DFT results

| formula | space group | experiment | theory | result |
|---|---|---|---|---|
| AgCaTeF | P4/nmm, #129 | - | DFT-HSE06 | theoretical lowest direct bandgap 2.31 eV |
| GaOF | Pna2_1, #33 | - | DFT-HSE06 | theoretical lowest direct bandgap 4.74 eV |
| Cs2GeF6 | Fm-3m | density 4.1 g/cm³ (298 K) | PBE0 | theoretical lowest direct bandgap 9.40 eV; D_calc 3.96 g/cm3; energy relative to competing phases -68 meV per atom |
| KCl2 | R-3m, #166 | - | DFT-HSE06 | theoretical lowest direct bandgap 4.05 eV |
| KCuS | Pnma, #62 | - | DFT-HSE06 | theoretical lowest direct bandgap 2.98 eV |
| Sn3Te2Br2 | R-3m, #166 | - | DFT-HSE06 | theoretical lowest direct bandgap 0.99 eV |
| NaBiTi2O6 | P4mm, #99 | Bi0.5Na0.5TiO3 (rhombohedral perovskite, R3c): band gap 3.07 eV (powder, UV-vis absorption) | r²SCAN+rVV10 | theoretical lowest direct bandgap 2.92 eV |
| BiMg2O2(PO4) | Pnma | - | DFT-HSE06 | theoretical lowest direct bandgap 5.08 eV; theoretical band gap with SOC 4.64 eV |
| Ac2CCl2 | R-3m | - | DFT-HSE06 | theoretical lowest direct bandgap 1.05 eV; theoretical band gap with SOC 0.93 eV |
| CuFeTeSe | I2_12_12_1, #24 | - | DFT-r2SCAN | theoretical lowest direct bandgap 0.33 eV |
| LiNiN | Pmc2_1, #26 | - | DFT-r2SCAN | theoretical lowest direct bandgap 0.69 eV |
| Na2Sr2PbO5 | C2/m | - | DFT-HSE06 | theoretical lowest direct bandgap 2.85 eV |
| lanarkite (Pb2O(SO4)) | - | - | DFT-HSE06 | theoretical lowest direct bandgap 4.48 eV |
| Na2Gd2Ti3O10 | I4/mmm, #139 | - | DFT-r2SCAN | theoretical lowest direct bandgap 2.57 eV |
| RbTlF2 | P4/nmm, #129 | - | DFT-HSE06 | theoretical lowest direct bandgap 4.74 eV |
| PdMo2O7 | P1 | - | DFT-HSE06 | theoretical lowest direct bandgap 3.31 eV; D_calc 2.94 g/cm3; energy relative to competing phases 44 meV per atom |
| Tl4SiO4 | I41/a | - | DFT-HSE06 | theoretical lowest direct bandgap 3.50 eV; D_calc 6.74 g/cm3 |
| LiAgB2O4 | P2_1, #4 | - | r²SCAN+rVV10 | theoretical lowest direct bandgap 2.17 eV |
| Li2CaHfF8 | I-4, #82 | - | DFT-HSE06 | theoretical lowest direct bandgap 9.53 eV |
| Cs5Co2F12 | R3m, #160 | - | r²SCAN+U | theoretical lowest direct bandgap 0.73 eV |
| CsBeNbO4 | P63 | - | DFT-HSE06 | theoretical lowest direct bandgap 6.16 eV |
| CaHfN2 | R-3m, #166 | - | DFT-PBE | theoretical lowest direct bandgap 1.29 eV |
| CaZn2AsP | P2_1/m, #11 | - | DFT-r2SCAN | theoretical lowest direct bandgap 0.94 eV |
| NaPS2 | P2_1/m, #11 | - | HSE06+D3 | theoretical lowest direct bandgap 0.60 eV; D_calc 2.19 g/cm3 |
| BaLa2MgO5 | Immm, #71 | - | DFT-HSE06 | theoretical lowest direct bandgap 4.32 eV; D_calc 6.19 g/cm3; energy relative to competing phases 27 meV per atom |
| BiInSe3 | Cmc2_1, #36 | - | r²SCAN+rVV10 | theoretical lowest direct bandgap 1.66 eV |
| Na4Sb(PO4)3 | R32, #155 | - | DFT-HSE06 | theoretical lowest direct bandgap 5.08 eV |
| cubic Co3Se4 | - | - | DFT-r2SCAN | theoretical lowest direct bandgap 0.58 eV |
| defect chalcopyrite HgAl2S4 | - | - | DFT-HSE06 | theoretical lowest direct bandgap 3.24 eV |
| Au3AsSe3 | R3c, #161 | - | DFT-HSE06 | theoretical lowest direct bandgap 1.91 eV |
| Sc2S2BrCl | Pmm2, #25 | - | DFT-HSE06 | theoretical lowest direct bandgap 3.08 eV |
| Cs2PdI6 | I4/mmm, #139 | - | DFT-HSE06 | theoretical lowest direct bandgap 1.34 eV |